r2SCAN meta-GGA run on PbNbS2 (#194) finished: mean atoms-in-molecules (AIM) charge on Pb = 0.39 e, mean atoms-in-molecules (AIM) charge on Nb = 1.61 e, mean atoms-in-molecules (AIM) charge on S = -1.00 e
r2SCAN+rVV10 run on Fr2PoSe2 (#36) finished: energy above the convex hull = 16 meV/atom, density ρ = 6.21 g/cc, ΔEf with SOC = -0.896 eV per atom
r2SCAN meta-GGA run on MgZnS2 (#31), T = 300 K finished: cubic force at classical thermal amplitudes (% of harmonic) = 21, percent 4-phonon contribution to τ⁻¹ of heat-carrying phonons = 10, percent of lattice heat conduction due to interband phonon tunneling = 1
r2SCAN meta-GGA run on Au4Al3 (I4/mmm) finished: stiffness coefficient c11 = 141 GPa, stiffness coefficient c12 = 117 GPa, stiffness coefficient c13 = 104 GPa, stiffness coefficient c33 = 259 GPa, stiffness coefficient c44 = 42.5 GPa, stiffness coefficient c66 = 51.7 GPa
r2SCAN+rVV10 run on In2P2S6 (#7) finished: shear elastic modulus = 12.5 GPa, elastic modulus (E) = 30.6 GPa, ν = 0.23, density ρ = 3.36 g/cc, bulk modulus (K) = 17.5 GPa, Ranganathan–Ostoja-Starzewski anisotropy index = 0.58
r2SCAN with HSE06 band edges run on La3MgAlS7 (P63), Al vacancy, in the growth that favours it most (remark: further charges may be stable) finished: defect formation energy at the valence band maximum (q = +3) = -0.39 eV, defect formation energy at the valence band maximum (q = +2) = 0.53 eV, defect formation energy at the valence band maximum (q = +1) = 1.48 eV, defect formation energy at the valence band maximum (q = 0) = 3.07 eV, defect formation energy at the valence band maximum (q = -1) = 4.05 eV, defect formation energy at the valence band maximum (q = -2) = 5.90 eV
r2SCAN meta-GGA run on CoAl5 (Pmma) finished: ε2^inter(3 eV) = 25, ε2^inter(5 eV) = 6.1
vdW-DF-cx run on rock-salt ZrN (Fm-3m) finished: elastic constant C33 = 583 GPa, elastic constant C44 = 119 GPa, elastic constant C66 = 119 GPa [experiment: C44 = 138 GPa (295 K, neutron scattering)]
r2SCAN with HSE06 band edges run on LiNb3O8 (#63), niobium self-interstitial (remark: further charges may be stable) finished: number of unpaired electrons in the +5 charge state = 0.00, number of unpaired electrons in the +4 charge state = 1
r2SCAN meta-GGA run on rock-salt YbS (#225) finished: density of states at the Fermi energy = 0.51 per eV per atom
r2SCAN meta-GGA run on Ta6Cr3Fe3C2 (#44) finished: D(EF) with spin-orbit interaction = 0.38 per eV per atom, cohesive energy including spin-orbit coupling = 6.30 eV per atom
r2SCAN+rVV10 run on Mg2MnSe3 (#44) finished: formation enthalpy = -1.26 eV per atom
DFT-LDA run on Y2Pd2Au (#127) (remark: doubtful: it includes the strain energy of another functional's geometry) finished: formation enthalpy = -0.87 eV per atom
r2SCAN meta-GGA run on Np2Ni2In (P4/mbm) finished: cohesive energy of the solid = 4.39 eV per atom, density ρ = 11.77 g/cc
r2SCAN meta-GGA run on CaTm5MgS8 (#36) finished: formation enthalpy = -2.23 eV per atom
r2SCAN meta-GGA run on Sr2Au6AlSi (#166) finished: ωp = 4.50 eV, root mean square (RMS) electron velocity on the Fermi surface = 7.48 ×10⁵ m/s, figure of merit ρ0λ = 19.0 ×10⁻¹⁶ Ω m², minimum plasma energy ħω_p = 3.46 eV, max. plasma freq. = 4.93 eV, figure of merit ρλ along the optimal transport axis = 16.3 ×10⁻¹⁶ Ω m²
MACE-MPA-0+D3(BJ) (machine-learned potential) run on B2CS (I-42d), (110) surface, 10.2 Å film finished: surface energy per unit area = 1.09 J m⁻²
HSE06+D3 run on GeBr4 (I-42m), on the lattice of SiBr4 finished: calculated band gap Eg = 4.42 eV
HSE06 + spin-orbit coupling run on Zn0.375Cd0.625Se/Cd0.25Mg0.75S0.625Se0.375 heterojunction on a (001) InP substrate finished: conduction band offset (Cd0.25Mg0.75S0.625Se0.375 relative to Zn0.375Cd0.625Se) = 0.735 eV, valence band offset (Zn0.375Cd0.625Se relative to Cd0.25Mg0.75S0.625Se0.375) = 0.796 eV, calculated bandgap of Zn0.375Cd0.625Se = 1.62 eV, calculated bandgap of Cd0.25Mg0.75S0.625Se0.375 = 3.15 eV
Boltzmann equation in r2SCAN+U run on Cu2Ta2Nb2O11 (#15), temperature: 300 finished: average lattice thermal conductivity at 300 K (r2SCAN+U) = 2.39 W/m·K, lattice thermal conductivity along the least conductive direction at 300 K (BTE, r2SCAN+U) = 1.92 W/m·K, κL,max/κL,min at 300 K from the r²SCAN+U phonon BTE = 1.67, mean fractional phonon linewidth ⟨Γ/ω⟩ at T = 300 K from r²SCAN+U = 3.2 %, coherence fraction κC/κL at 300 K (r2SCAN+U, BTE) = 28.99 %
DFT (PBEsol) run on Ba2ReH7 (#8) finished: formation enthalpy = -0.46 eV per atom
r2SCAN meta-GGA run on Y2Co (#12) finished: shear elastic modulus = 27.8 GPa, elastic modulus (E) = 70.3 GPa, ν = 0.26, density ρ = 5.24 g/cc, bulk modulus (K) = 48.5 GPa, Ranganathan–Ostoja-Starzewski anisotropy index = 0.16
r2SCAN meta-GGA run on Np2H2SeS (#164) finished: me* (DOS) = 0.37 m_0, Nc at 300 K = 5.7e+18 cm⁻³, energy separation to the next conduction band of the same spin = 0.90 eV, valence-band hole effective mass = 8.4 m_0, DOS effective mass m*_DOS (holes) = 15 m_0, VB effective density of states at 300 K = 1.4e+21 cm⁻³
r2SCAN+rVV10 run on In3Se2S2 (#12) finished: resistivity × MFP, worst axis = 248 ×10⁻¹⁶ Ω m²